Simulation summary

- K₂MnH₅ (P4/mmm, #123): r²SCAN shifted to the HSE06 gap ordinary refractive index at 589 nm 1.77, refractive index n in the crystallographic c direction at λ = 589 nm 2.15
- MgCuAl (Imma, #74), at 15 GPa: PET-OMAD-S (machine-learned potential) lowest q = 0 optical phonon frequency ν_opt (minus sign if imaginary) 104.8 cm⁻¹
- Ba2Zn3In4Ga (P-4m2): r²SCAN imaginary part of the interband dielectric function at 0.5 eV 56, imaginary part of the interband dielectric function at 0.75 eV 28, imaginary part of the interband dielectric function at 1 eV 17, imaginary part of the interband dielectric function at 1.25 eV 16, imaginary part of the interband dielectric function at 1.5 eV 24, imaginary part of the interband dielectric function at 2 eV 17
- La3PdN (P2/m): r²SCAN+rVV10 (ρλ)_max (worst transport axis) 70.8 ×10⁻¹⁶ Ω m², current spin polarization 4 %
- Mo₆AlGe (Pm3̄, #200): r²SCAN Mo 4d orbital occupancy per atom 5.3, normalized first moment of the occupied Mo 4d projected density of states about EF -2.87 eV, Al 3p orbital occupancy per atom 2.2, normalized first moment of the occupied Al 3p projected density of states about EF -3.37 eV, Ge 4s orbital occupancy per atom 1.2, normalized first moment of the occupied Ge 4s projected density of states about EF -10.22 eV
- NaV2Br6 (C2/m): r²SCAN+U+rVV10 magnitude of CQ(V) 4.05 MHz, frequency of the uppermost V NQR line 0.805 MHz
- Pr₂Ni₁₂P₇ (P6̄, #174): r²SCAN elastic constant C11 290 GPa, elastic constant C12 132 GPa, elastic constant C13 113 GPa, elastic constant C33 267 GPa, elastic constant C44 71.8 GPa
- zinc-blende boron nitride, beryllium–vacancy defect pair (Be_B–V_N): HSE06 (remark: shallow levels aren't counted) upper limit of the stable charge-state range 2 e
- Ga₇NP₃As₃ (R3m, #160): r²SCAN formation energy per atom -0.4 eV atom⁻¹
- Sr(OH)₂·H₂O (Pmc2₁, #26): r²SCAN+rVV10 (remark: without LO-TO splitting) highest Γ-point phonon frequency 3775 cm⁻¹
- InSbTeSSe (Pm, #6): PBEsol+D3(BJ) (remark: doubtful: it includes the strain energy of another functional's geometry) ΔH_mix relative to InSbS₂Se (P21/m) and InSbTe₂Se (P21/m) 62.68 meV/atom
- Ag₄Bi₂O₅ (Pnna, #52), conduction-band electrons: r²SCAN + SOC maximum power factor divided by relaxation time at 300 K 7.5 ×10¹⁰ W/(m K² s), maximum power factor divided by relaxation time at 600 K 14 ×10¹⁰ W/(m K² s), maximum power factor divided by relaxation time at 900 K 17 ×10¹⁰ W/(m K² s)
- Mn2FeNbO6 (R3): r²SCAN+U single-axis rms displacement u_rms (Mn, 0 K) 0.044 Å, single-axis rms displacement u_rms (Fe, 0 K) 0.040 Å, single-axis rms displacement u_rms (Nb, 0 K) 0.033 Å, single-axis rms displacement u_rms (O, 0 K) 0.056 Å
- V₃Mo₅ (P4/mmm, #123): SevenNet-0 (machine-learned potential) stiffness matrix element C44 2.91 GPa, Poisson's ratio (Hill) 0.470, aggregate compressional wave velocity VP 5.394 km s⁻¹, polycrystalline transverse sound velocity 1.287 km s⁻¹, ΘD (elastic) 177.8 K
- Cu₂GaAlSe₄ (I4̄, #82), T = 600 K: r²SCAN lattice thermal conductivity κL in the a direction 3.0 W m-1 K-1, κL along b 3.0 W m-1 K-1, κL,c 3.0 W m-1 K-1
- dhcp aluminum, (0001) in-plane biaxial strain of +1.5%: PET-MAD-S 1.6 (machine-learned potential) lowest q = 0 optical phonon frequency ν_opt (minus sign if imaginary) 89.65 cm⁻¹
- RhBi₃ (Cmcm, #63): r²SCAN+rVV10 E_exfol 39.8 meV/Å^2, energy per atom required to isolate a layer from the bulk 161 meV/atom, density of states D(EF) of the free-standing layer 0.54 per eV per atom, work function of the layer 3.99 eV, overall nucleus-to-nucleus thickness of the 2D sheet 4.76 Å
- UHCl₆ (P1̄, #2): r²SCAN+rVV10 shifted to the HSE06 gap refractive index (589 nm, 27° from c) 1.75, refractive index at 589 nm for light polarized at 26° to a 1.88, 589 nm refractive index along an indicatrix axis inclined at 52° to b 1.97
- beta-silicon nitride (P6₃/m, #176), nitrogen–silicon divacancy (V_N–V_Si): PBE0 metastable E(-/2-) - E_VBM 2.79 eV, metastable E(2-/3-) - E_VBM 2.78 eV
- IrPdSn₂ (Pmc2₁, #26): r²SCAN bulk modulus B0 114 GPa
- TiV2Pt (P42/mmc): r²SCAN rms electron velocity at the Fermi level 2.67 10⁵ m/s
- pyrochlore bismuth pyrotitanate: r²SCAN bulk modulus B0 190 GPa
- C₈H₁₂FeKN₈ (C2/c, #15): r²SCAN+rVV10 net magnetic moment μ 0.0 Bohr magnetons per atom
- GdZn3 (Cmcm): r²SCAN Js 1.20 T, spin polarisation P(EF) -34 %
- Ag₂SnTe₃ (Imm2, #44): r²SCAN+rVV10 imaginary part of the interband dielectric function at 0.5 eV 6.3, imaginary part of the interband dielectric function at 0.75 eV 8.0, imaginary part of the interband dielectric function at 1 eV 7.2, imaginary part of the interband dielectric function at 1.25 eV 6.9, imaginary part of the interband dielectric function at 1.5 eV 7.7, imaginary part of the interband dielectric function at 2 eV 4.8
- orthorhombic antimony selenide: r²SCAN+rVV10 formation energy per atom -0.3 eV atom⁻¹ [measured: formation enthalpy -127.9 kJ/mol (powder, 298.15 K, direct-synthesis block calorimetry)]
- LaMg2TaN4 (Pmn21): r²SCAN theoretical VBM–CBM gap 2.8 eV
- Sc(NH3)(NH2)F2 (P21/c): r²SCAN+rVV10 hole effective mass at 7 degrees from the direction perpendicular to the bc plane 3.5 m₀, mh* (∥ b) 13 m₀, effective mass of holes at 7° to the c-axis 42 m₀
- AlTaO₄ (aluminum tantalate) (C2/m, #12): MACE-MPA-0 (machine-learned potential) formation energy per atom -3.1 eV atom⁻¹
- Zr₂AgIn(110) surface (P4/mmm, #123), 6.6 Å thin film: r²SCAN avg. NN distance rNN 2.984 Å, slab thickness d between the centres of the outermost atoms 4.779 Å, smallest interatomic separation 2.944 Å
- Cu₈In₄Al₄Te₁₅S (P1, #1), temperature: 300: PET-OMAD, anharmonic (SCPH), on a structure that the potential relaxed and DFT didn't lowest static phonon frequency in the supercell at 300 K (SCPH, machine-learned potential) 27 cm⁻¹, lowest cell-doubling ω_static (SCPH, 300 K, MLIP) 27 cm⁻¹, lowest static optical phonon frequency at Γ, if that mode is polar (SCPH, ML potential, 300 K) 38 cm⁻¹, SCPH anharmonicity parameter σ at T = 300 K with quantum nuclear motion, using a machine-learning interatomic potential 0.28, vibrational contribution to the free energy at 300 K by SCPH with a machine-learned force field (MLFF) -44.1 meV/atom, dynamical stabilization temperature (SCPH, machine-learned potential) 0.0 K
- A15 Mo₃Al (Pm3̄n, #223), T = 300 K: r²SCAN upper cut-off frequency enclosing 50% of the integrated spectral thermal conductivity κ(ω) 108 cm⁻¹, upper cut-off frequency enclosing 90% of the integrated spectral thermal conductivity κ(ω) 174 cm⁻¹